DFT results

chalcopyrite CuInSe2 (space group No. 122); r2SCAN+rVV10; volume 24.2 Å³ per atom [lab value: volume = 24.24 Å³/atom (diffraction)]
Cu5Si2 (space group No. 12); r²SCAN; volume 12.0 Å³ per atom
ScCo2TaO6 (space group No. 146); HSE12s (remark: doubtful: the cells may be in different spin or electronic states, so their differences needn't come from the stated change); volume 10.5 Å³ per atom
Pb3Zn5S6Se2 (space group No. 156); r²SCAN; volume 24.9 Å³ per atom